Computed values

Crystal, Symmetry, System, Theory, Remark, Calculated VBM–CBM gap [eV], measured
trigonal In5AlAs6, "P31m, No. 157", same cell size and shape as AlIn5Sb6, B1WC, "doubtful: the run may have ended in a false, metastable or unconverged electronic or spin state", 0.35, -
triclinic GdPSeS3, "P-1, No. 2", -, r2SCAN+rVV10, -, 2.07, -
Bi4Au2O9, P-421c, -, DD-RSH-CAM with spin-orbit coupling, -, 2.61, -
trigonal Sn2YLaSb2O12, "P31m, No. 157", "(0001) biaxial strain, ε = +2.25%", hybrid DFT (HSE06), -, 3.19, -
hexagonal CrV2N, "P6_3/mmc, No. 194", -, DFT (r2SCAN), -, 0.00, -
CrB-type tantalum monoboride, -, +1.5% axial strain in the [001] direction, hybrid DFT (HSE06), -, 0.00, "unstrained TaB (Cmcm): band gap = 0 eV (a metal, no gap)"
orthorhombic Pb2CsCl5(100) surface, "Immm, No. 71", 10.8 Å thick film, HSEsol, -, 4.06, "bulk Pb2CsCl5 (I4/mcm): optical gap = 4.46 eV (powder, diffuse reflectance onset)"
triclinic CH5SeSBr3, "P1, No. 1", -, hybrid DFT (HSE06), -, 0.93, -